Q: What does r2SCAN+U give for Suzuki-type Cl8MnNa6?
A: The Na-projected mean phonon frequency is 156 1/cm, the Mn-projected mean phonon frequency is 147 1/cm and the Cl-projected mean phonon frequency is 148 1/cm.

Task: estimate the r2SCAN+rVV10 result for Ta2VS6 (Cm).
Answer: sliding energy barrier 1.54 meV/Å²

Task: estimate the r2SCAN result for NaS2Tm (R-3m, no. 166) (600 K).
Answer: median heat-carrier speed in the least thermally conductive direction 1.9 km/s and median relaxation time of heat-carrying phonons along the lowest-κ direction 13 ps

Task: estimate the r2SCAN+rVV10 result for Al5Se8 (F-43m, no. 216).
Answer: ΔH_f -0.89 eV atom⁻¹

Q: What does r2SCAN+rVV10 give for cubic TiRu (110) on top of columbite-type CaNb2O6 (010)?
A: The shortest interfacial contact distance is 1.86 angstrom and the interface dipole potential is 0.483 eV.

Q: What does r2SCAN+rVV10 give for AlO8Te2V (P2_1/c, no. 14)?
A: The calculated direct band gap is 2.95 eV and the calculated energy gap including spin-orbit interaction is 2.93 eV.
In the lab, it shows a band gap of 2.9 eV (UV-vis diffuse reflectance).

Task: estimate the r2SCAN+rVV10 result for the BaO-terminated BaZrO3 (001)/V (110) interface (remark: this method failed a lab check: a work of adhesion's change between two substrates).
Answer: work of separation (WoS) 1.31 J/m2, work of adhesion (lesser of the work of separation and twice the metal surface energy) 1.31 J/m2 and contact angle θ 124 °

Q: What does r2SCAN give for amorphous Si66Al27Ti7 oxide (remark: a learned potential made the glass)?
A: The energy of formation per atom is -2.969 eV atom⁻¹.

Task: estimate the r2SCAN+rVV10 result for the (0001) face of HoNaSe2 (R-3m, no. 166) (terminated by half a plane of Na, with Se beneath).
Answer: Δz of surface Na (positive away from the slab center) -0.43 angstrom

Q: What does PBEsol give for AlCo2GaPd2Re2 (P-4m2, no. 115)?
A: The total magnetic moment per atom is 0.32 μB/atom.

Task: estimate the r2SCAN result for NiZnAl2 (Pnma).
Answer: first-step aluminum uptake by weight of starting material 15.2 %

Q: What does r2SCAN give for SrMg2Al9 (R-3m)?
A: The K_0 is 65 GPa.

Task: estimate the r2SCAN+rVV10 result for CrS8Zr3 (R-3m, no. 166).
Answer: average second-order on-site IFC of Cr atoms 122 N/m, average second-order on-site IFC of Zr atoms 156 N/m and average second-order on-site IFC of S atoms 121 N/m

Q: What does r2SCAN+rVV10 with HSE06 band edges give for P_N in C6H5Cu2N5 (P2_1/c, no. 14) (4e site (0.36, 0.67, 0.88), in equilibrium with the decomposition products of the host)?
A: The midgap formation energy is 1.94 eV.

Q: What does r2SCAN give for the (011) face of Al2S4Sn (Cccm, no. 66) (terminated by 2 S, with Al beneath)?
A: The mean of the two principal surface stresses (tension positive) is 0.3 N/m.

Task: estimate the r2SCAN result for C4Hf5Ta (C2/m, no. 12).
Answer: K_0 194 GPa

Q: What does r2SCAN give for Ag2AlCaS4 (I-42m, no. 121)?
A: The average Bader volume of Ag is 19.9 Å^3, the average Bader volume of Ca is 14.2 Å^3, the average Bader volume of Al is 5.1 Å^3 and the average Bader volume of S is 26.9 Å^3.

Q: What does r2SCAN give for YOF (P21/c)?
A: The conduction-band effective mass is 0.56 m0.

Task: estimate the r2SCAN+rVV10 shifted to the HSE06 gap result for CaCdNa2Sb2 (Pmc2_1, no. 26).
Answer: index of refraction along a at a wavelength of 589 nm 4.14, refractive index along the b axis at 589 nm 4.10 and refractive index along the c axis at 589 nm 4.08

Task: estimate the r2SCAN + spin-orbit coupling result for valence-band holes in CsIO3 (R3m, no. 160).
Answer: S (300 K, doping 1e+18 cm⁻³) 522 μV K⁻¹, S (300 K, doping 1e+19 cm⁻³) 326 μV K⁻¹, S (300 K, doping 1e+20 cm⁻³) 145 μV K⁻¹ and S (300 K, doping 1e+21 cm⁻³) 44 μV K⁻¹

Q: What does HSE06 + spin-orbit coupling give for an In0.25Al0.75As0.6875Sb0.3125/In0.25Ga0.75As heterostructure, pseudomorphic on InP(001)?
A: The E_c(In0.25Ga0.75As) - E_c(In0.25Al0.75As0.6875Sb0.3125) is -0.855 eV, the E_v(In0.25Al0.75As0.6875Sb0.3125) - E_v(In0.25Ga0.75As) is -0.107 eV, the calculated band gap of In0.25Al0.75As0.6875Sb0.3125 is 1.570 eV and the calculated band gap of In0.25Ga0.75As is 0.609 eV.

Task: estimate the r2SCAN result for Au4BiGa3La2 (P-4m2, no. 115).
Answer: unsigned quadrupole coupling constant (QCC) of Bi 246 MHz and highest ν_NQR(Bi) 41.0 MHz

Q: What does r2SCAN give for Ge2Ir2La4Sn3 (C2/m, no. 12) (remark: metallic, and in good metals electrons carry most of the heat)?
A: The B/G is 2.57, the longitudinal acoustic velocity is 3.65 km/s, the transverse speed of sound is 1.85 km/s, the average acoustic velocity is 2.07 km/s, the Debye temperature θ_D is 209 K and the minimum lattice contribution to the thermal conductivity is 0.47 W/(m K).

Q: What does r2SCAN give for chalcopyrite BeSnAs2 (I-42d) (at 300 K)?
A: The lattice thermal conductivity along the a axis within a single 100 nm grain is 9.3 W/(m K), the lattice thermal conductivity along the b axis within a single 100 nm grain is 9.3 W/(m K) and the lattice thermal conductivity along the c axis within a single 100 nm grain is 7.6 W/(m K).